DFT results

LaOsSi3 in Fmm2
functional: DFT-r2SCAN
volume: 18 Å³ per atom

GaNi12B5 in No. 71
functional: DFT-r2SCAN
volume: 9 Å³ per atom

Bi2Na2O2SSe in No. 99, +1.5% uniaxial strain along [001]
functional: r2SCAN+D4
volume: 19 Å³ per atom

Al4GaN5 in No. 87, +1% uniaxial strain along [001]
functional: PET-OMAD-S (machine-learned potential)
volume: 9 Å³ per atom

stannite copper cadmium germanium selenide
functional: r2SCAN+rVV10
volume: 23 Å³ per atom

CrB-type scandium monosilicide
functional: TM
volume: 18 Å³ per atom

LaCo3Ga2 in P6/mmm
functional: DFT-r2SCAN
volume: 16 Å³ per atom

ZnNiLa in No. 62
functional: DFT-r2SCAN
volume: 19 Å³ per atom

zirconium pyroarsenate (ZrAs2O7) in No. 58
functional: DFT-r2SCAN
volume: 18 Å³ per atom

Ca2N in R-3m
functional: vdW-DF3-opt2
volume: 23 Å³ per atom
observed: volume 24.02 Å³/atom (298 K, diffraction)

TiNbRu2 in Pm-3m
functional: DFT-r2SCAN
volume: 15 Å³ per atom

RhNiHg2 in P4/mmm
functional: vdW-DF3-opt2
volume: 16 Å³ per atom

PdCoLaGe2 in No. 119
functional: DFT-r2SCAN
volume: 19 Å³ per atom

LaMg3Ir in P21/m
functional: DFT-r2SCAN
volume: 23 Å³ per atom

trirutile-type magnesium tantalate, +1.5% uniaxial strain along [110]
functional: r2SCAN+SOC
volume: 12 Å³ per atom
observed: unstrained MgTa2O6 (P42/mnm): volume 11.38 Å³/atom (diffraction)

AuKICl in No. 160
functional: SevenNet-0 (machine-learned potential)
volume: 46 Å³ per atom

Y5Se7 in No. 12
functional: r2SCAN+rVV10
volume: 26 Å³ per atom

AuLa6Te2 in No. 189
functional: r2SCAN+rVV10
volume: 32 Å³ per atom

Sr2CoO3Cl in P4/nmm, spins ferromagnetic
functional: DFT-r2SCAN
remark: doubtful: the run may have ended in a false, metastable or unconverged electronic or spin state
volume: 15 Å³ per atom
observed: Sr2CoO3Cl (P4/nmm): volume 15.22 Å³/atom (diffraction)

ScAs3S6 in P21/m
functional: r2SCAN+rVV10
volume: 23 Å³ per atom

Y2ZnIn3 in Fmmm
functional: DFT-r2SCAN
volume: 24 Å³ per atom

Ga2Cu4Pt5Ni in No. 12, at 12 GPa
functional: DFT-r2SCAN
volume: 13 Å³ per atom

PdGeS3 in No. 12
functional: rev-vdW-DF2
volume: 22 Å³ per atom

D023 zirconium trialuminide in No. 139
functional: B3LYP
volume: 18 Å³ per atom
observed: volume 17.26 Å³/atom (diffraction)